For Se, the atomic electron affinity is 195 kJ/mol. Tables give the atomic electron affinity of Mo as 72 kJ/mol.